Calculated properties

Calculations on a-TiO₂–TeO₂ (57 mol% TiO₂, 43 mol% TeO₂) with r2SCAN+rVV10 (remark: a learned potential made the glass) yield a density of 4.699 g/cm³, a Young's modulus of 72.785 GPa, a mean coordination of the cations of 4.845, a mean bond length of 1.936 Å and a formation energy of -2.342 eV/atom. With r2SCAN+rVV10, we obtain for a-SiO₂–TiO₂–Al₂O₃ (67.7 mol% SiO₂, 26.5 mol% TiO₂, 5.8 mol% Al₂O₃) (remark: a learned potential made the glass) a density of 2.48 g/cm³. With r2SCAN, we obtain for Hf₇Sc₆NaN₁₄ in #148 a density of 8.93 g/cm³, an energy above competing phases of 10 meV/atom, a cohesive energy of 6.90 eV/atom and a states at Fermi level of 0.19 per eV per atom. With r2SCAN+rVV10, we obtain for GaMg₃N in #221 a density of 3.39 g/cm³, an energy above competing phases of 88 meV/atom, a cohesive energy of 3.13 eV/atom and a states at Fermi level of 0.27 per eV per atom. With PBEsol, we obtain for Ni9Ge in P4/m a density of 9.42 g/cm³, an energy above competing phases of 28 meV/atom and a states at Fermi level of 1.59 per eV per atom. With r2SCAN, we obtain for Ag₄Sc₅Si₆ in #71 a density of 5.19 g/cm³, an energy above competing phases of 58 meV/atom, a cohesive energy of 4.49 eV/atom and a states at Fermi level of 0.44 per eV per atom. Calculations on Co₆₅Ta₁₀B₂₅ metallic glass (at.%) with r2SCAN (remark: a learned potential made the glass) yield a density of 9.69 g/cm³. Calculations on OsTlI6 in R-3m with PBEsol yield a density of 5.372 g/cm³, a mean distance to the nearest neighbour of 2.716 Å, a lattice constant a of 12.70 Å, a lattice constant c of 7.674 Å and a mean distance from the I site to its first shell of neighbours of 2.661 Å. Calculations on Ru₂LaCa₂O₇ in #36 with r2SCAN+rVV10 yield a density of 5.91 g/cm³, an energy above competing phases of 38 meV/atom, a cohesive energy of 5.94 eV/atom and a states at Fermi level of 0.12 per eV per atom. With r2SCAN+rVV10, we obtain for TeSe₂ in #5 a density of 5.47 g/cm³, an energy above competing phases of -5 meV/atom and a cohesive energy of 2.63 eV/atom. With r2SCAN, we obtain for U3Ni3Sn4 in I-43d a density of 10.78 g/cm³, an energy above competing phases of -12 meV/atom, a cohesive energy of 4.70 eV/atom and a states at Fermi level of 0.95 per eV per atom. With r2SCAN+rVV10, we obtain for a-ZrO₂–La₂O₃–SiO₂ (76.1 mol% ZrO₂, 8.7 mol% La₂O₃, 15.2 mol% SiO₂) (remark: a learned potential made the glass) a density of 5.243 g/cm³, a Young's modulus of 115.693 GPa, a mean coordination of the cations of 6.193, a mean bond length of 2.155 Å and a formation energy of -3.597 eV/atom. With r2SCAN, we obtain for SnCa₃O₄ in #160 a density of 4.30 g/cm³, an energy above competing phases of 146 meV/atom and a cohesive energy of 5.27 eV/atom. With r2SCAN+rVV10, we obtain for a-Si₃₈Se₆₂ (at.%) (remark: a learned potential made the glass) a density of 3.20 g/cm³. With r2SCAN, we obtain for Sc5ZrCo4 in Cm a density of 5.09 g/cm³, an energy above competing phases of 111 meV/atom, a cohesive energy of 4.62 eV/atom and a states at Fermi level of 0.64 per eV per atom. Calculations on Al₂Ni₂YSi in #191 with r2SCAN yield a density of 5.32 g/cm³, an energy above competing phases of 63 meV/atom, a cohesive energy of 4.90 eV/atom and a states at Fermi level of 0.43 per eV per atom. With r2SCAN, we obtain for ScTaP in P4/nmm a density of 8.212 g/cm³, a mean distance to the nearest neighbour of 2.686 Å, a lattice constant a of 3.796 Å, a lattice constant c of 7.212 Å and a mean distance from the Ta site to its 8 nearest neighbours of 2.674 Å. Calculations on AlScCO in #186 with r2SCAN yield a density of 3.58 g/cm³, an energy above competing phases of -36 meV/atom and a cohesive energy of 6.45 eV/atom. Calculations on Cu₃Si in #221 with PBEsol yield a density of 7.87 g/cm³, an energy above competing phases of 22 meV/atom and a states at Fermi level of 0.29 per eV per atom. Calculations on InPd₁₄CoTh₄ in #12 with r2SCAN yield a density of 12.06 g/cm³, an energy above competing phases of 62 meV/atom, a cohesive energy of 5.20 eV/atom and a states at Fermi level of 0.24 per eV per atom. With r2SCAN, we obtain for AlFeMn₂Nb₂ in #63 a density of 7.41 g/cm³, an energy above competing phases of 23 meV/atom, a cohesive energy of 4.77 eV/atom and a states at Fermi level of 0.76 per eV per atom. With r2SCAN, we obtain for CuBiF₆ in #225 a density of 4.63 g/cm³. With r2SCAN, we obtain for Zn₂Zr₃O in #213 a density of 7.20 g/cm³, an energy above competing phases of 57 meV/atom, a cohesive energy of 4.94 eV/atom and a states at Fermi level of 0.69 per eV per atom. Calculations on ZnCu₂Rh₂ in #166 with r2SCAN yield a density of 10.25 g/cm³, a mean distance to the nearest neighbour of 2.594 Å, a lattice constant a of 2.654 Å, a lattice constant c of 31.75 Å and a mean distance from the Rh site to its 12 nearest neighbours of 2.650 Å. With r2SCAN, we obtain for GaAuSiO₅ in #58 a density of 5.91 g/cm³, an energy above competing phases of 133 meV/atom and a cohesive energy of 4.84 eV/atom. Calculations on Sr4RhSn in C2/c with r2SCAN yield a density of 4.38 g/cm³. With r2SCAN, we obtain for Au₃Mg₅Ba in #63 a density of 6.62 g/cm³, an energy above competing phases of 21 meV/atom, a cohesive energy of 2.85 eV/atom and a states at Fermi level of 0.53 per eV per atom. With r2SCAN, we obtain for SrCuIn in C2/m a density of 5.758 g/cm³, a mean distance to the nearest neighbour of 2.817 Å, a lattice constant b of 4.382 Å, a lattice constant c of 7.544 Å, a β of the conventional cell of 125.8 ° and a mean distance from the Cu site to its 4 nearest neighbours of 2.692 Å. Calculations on CoPd3 in I4/mmm with r2SCAN yield a density of 11.1 g/cm³. Calculations on NiKO in #69 with r2SCAN yield a density of 3.28 g/cm³, an energy above competing phases of 96 meV/atom and a cohesive energy of 3.80 eV/atom. Calculations on ordered In₀.₂₅Ga₀.₇₅Te in #97 with r2SCAN+rVV10 yield a density of 6.02 g/cm³, an energy above competing phases of 134 meV/atom and a cohesive energy of 3.01 eV/atom. Calculations on KAsF₆ in #148 with r2SCAN yield a density of 3.429 g/cm³, a mean distance to the nearest neighbour of 1.880 Å, a lattice constant a of 7.304 Å, a lattice constant c of 7.170 Å and a mean distance from the As site to its 6 nearest neighbours of 1.740 Å. Experimentally, KAsF6 (R-3) has a = 7.348, c = 7.274 Å (291 K, diffraction).